{"compound": "HfZr4Ge4", "space_group": "P41212", "method": "r²SCAN", "states at the Fermi level per eV per atom of its element (Hf 5d)": 0.85, "states at the Fermi level per eV per atom of its element (Zr 4d)": 0.93, "states at the Fermi level per eV per atom of its element (Ge 4s)": 0.008, "states at the Fermi level per eV per atom of its element (Ge 4p)": 0.12}
{"compound": "CaLaMgAl2Si3O12(OH)", "space_group": "P21/m", "method": "r²SCAN", "electron Frohlich coupling": 31.9, "hole Frohlich coupling": 13.0, "mean longitudinal polar phonon [meV]": 59}
{"compound": "NaAgPuBr5", "space_group": "C2/c", "method": "r2SCAN+U", "field gradient Vzz (Na) [×10²¹ V/m²]": 0.91, "field gradient's asymmetry (Na)": 0.60, "quadrupole coupling size (Na) [MHz]": 2.28, "highest NQR line (Na) [MHz]": 1.21, "field gradient Vzz (Ag) [×10²¹ V/m²]": 2.94, "field gradient's asymmetry (Ag)": 0.60}
{"compound": "Ni3Si4 (010)", "space_group": "C2/m", "system": "3.6 Å thick film", "method": "HSE06", "density of states within about 0.2 eV of the Fermi level [states/eV per atom]": 0.262}
{"compound": "Tl5InO4", "space_group": "C2/m", "method": "r2SCAN+rVV10 shifted to the HSE06 gap", "refractive index at 589 nm (along b)": 3.21, "refractive index at 589 nm (at 20° from c)": 3.33, "refractive index at 589 nm (at 32° from a)": 3.39}
{"compound": "AuGa3O6", "space_group": "P21/m", "method": "r²SCAN", "density [g/cm³]": 7.20, "energy above competing phases [meV/atom]": 38, "cohesive energy [eV/atom]": 4.46}
{"compound": "CaMg4Ag5", "space_group": "P4/mmm", "method": "r²SCAN", "reflectance (450 nm) [%]": 79, "reflectance (550 nm) [%]": 79, "reflectance (633 nm) [%]": 76, "reflectance (650 nm) [%]": 77}
{"compound": "Ag2BeSnS4", "space_group": "I-42m", "method": "r2SCAN + SOC", "remark": "The undoped crystal's own electrons and holes change the coefficient by 10 μV/K or more up to 10¹⁹ per cm³ at 900 K, and the second set's often at heavier doping and lower temperature too. Those values, of which some even have their sign reversed, hang on the gap, and on giving electrons and holes the same relaxation time. r2SCAN usually makes a gap too narrow. HSE06 gives these bands a gap of 1.45 eV", "undoped conductivity over relaxation time (a, 600 K) [×10¹⁸ per Ω m s]": 0.0039, "undoped conductivity over relaxation time (a, 900 K) [×10¹⁸ per Ω m s]": 0.093, "undoped conductivity over relaxation time (c, 600 K) [×10¹⁸ per Ω m s]": 0.0021, "undoped conductivity over relaxation time (c, 900 K) [×10¹⁸ per Ω m s]": 0.047}
{"compound": "I-42d CuAlTe2(001) on I4/mmm Sr4P2O(110)", "method": "r2SCAN+rVV10", "work of separation [J/m²]": 0.526, "shortest distance across [Å]": 2.78, "interface dipole [eV]": 2.64}
{"compound": "IrWO6", "space_group": "P21/c", "method": "r²SCAN", "net moment [μB per atom]": 0.0}
{"compound": "Os2HfSi", "space_group": "Fm-3m", "system": "temperature: 900, bands: hse06, carriers: holes, doping: 19", "method": "AMSET without the carriers' screening of phonons (r2SCAN's bands fitted to HSE06's, with spin-orbit coupling)", "Seebeck coefficient with 10¹⁹ holes per cm³ at 900 K by AMSET [μV/K]": 295}
{"compound": "BaPt4In4", "space_group": "P42/nmc", "method": "r²SCAN", "permittivity at 633 nm (ε1)": -8.9, "permittivity at 633 nm (ε2)": 16}
{"compound": "FeNi3Pt", "space_group": "P-1", "method": "r²SCAN", "states at Fermi level with spin-orbit coupling [per eV per atom]": 0.83, "cohesive energy with spin-orbit coupling [eV/atom]": 4.82}
{"compound": "Cd3Pt4Cu", "space_group": "I4/mmm", "method": "r²SCAN", "lowest optical phonon at the zone centre (negative if imaginary) [cm⁻¹]": 69.08}
{"compound": "CuSO4·5H2O", "space_group": "P-1", "method": "optB86b-vdW", "lattice constant a [Å]": 5.983, "lattice constant b [Å]": 6.015, "lattice constant c [Å]": 10.703, "cell angle α [degrees]": 77.69, "cell angle β [degrees]": 82.37, "cell angle γ [degrees]": 73.13, "experiment": "a = 5.968, b = 6.096, c = 10.637 Å (single crystal, 100 K, single-crystal X-ray diffraction, on the paper's own axes)"}
{"compound": "tantalum diselenide", "space_group": "P-1", "method": "HSE06", "sizes of the largest moments within atomic spheres (Ta) [μB]": 0.17}
{"compound": "SrMgSn(PO4)2", "space_group": "P-1", "method": "r²SCAN", "elastic constant (C45) [GPa]": 6.9, "elastic constant (C46) [GPa]": -4.7, "elastic constant (C56) [GPa]": -7.8}
{"compound": "CoAsO2Cl", "space_group": "P21/m", "method": "r2SCAN+U", "nearest neighbours (As–O) [Å]": 1.82, "nearest neighbours (Co–O) [Å]": 2.14, "nearest neighbours (Co–Cl) [Å]": 2.39}
{"compound": "Ir (111) [Fm-3m] on an IrF3 (01-12) [R-3c] substrate", "method": "r2SCAN+rVV10", "shortest distance across [Å]": 2.03, "interface dipole [eV]": -1.81}
{"compound": "SrB2S4", "space_group": "P21/c", "system": "at 300 K", "method": "r²SCAN", "median speed (heat carriers along the worst direction) [km/s]": 1.8, "median lifetime (heat carriers along the worst direction) [ps]": 14}
{"compound": "L10 AuPd", "space_group": "P4/mmm", "method": "r²SCAN", "density of states within about 0.4 eV of the Fermi level [states/eV per atom]": 0.751, "Drude plasma energy (mean over directions) [eV]": 6.426, "Drude plasma energy (in the basal plane) [eV]": 6.416, "Drude plasma energy (along c) [eV]": 6.446, "resistivity times mean free path, ρλ (mean over directions) [10⁻¹⁶ Ω m²]": 9.217, "resistivity times mean free path, ρλ (in the basal plane) [10⁻¹⁶ Ω m²]": 9.233}
{"compound": "Fe2Co3", "space_group": "C2/m", "method": "r²SCAN", "states at the Fermi level per eV per atom of its element (Fe 3d)": 0.37, "states at the Fermi level per eV per atom of its element (Co 3d)": 0.57}
{"compound": "Sc6RuPt5", "space_group": "Cmmm", "method": "r²SCAN", "unscreened plasma energy of free electrons [eV]": 6.01, "least unscreened plasma energy over polarisations [eV]": 5.36, "lowest plasmon [eV]": 11.78, "plasmonic quality −ε1/ε2 at 633 nm": 0.66, "sunlight absorbed by an opaque piece [%]": 36, "daylight through a 10 nm film [%]": 48}
{"compound": "ZrMn2Al5", "space_group": "I4/mmm", "method": "r²SCAN", "volume [Å³ per atom]": 15}